Simulation summary

SrIn4S7 in Pmmn, No. 59 / hybrid DFT (HSE06) / theoretical least direct gap: 2.83 eV / theoretical band gap with spin-orbit coupling: 2.46 eV
Zr2Co in I4/mcm, No. 140 / HISS / volume: 18.3 Å³ per atom [experimental value: volume 18.62 Å³/atom (diffraction)]
PtGa2 on GaN(0001) / r²SCAN with HSE06 band edges (remark: this method failed its lab check) / electron barrier: 0.89 eV / hole barrier: 2.27 eV
orthorhombic Sb2S3(101)/tetragonal CuGaSe2(110), coincidence cell 2 / r²SCAN+rVV10 with HSE06 band edges / valence offset (film less substrate): -0.949 eV / conduction offset (film less substrate): -0.528 eV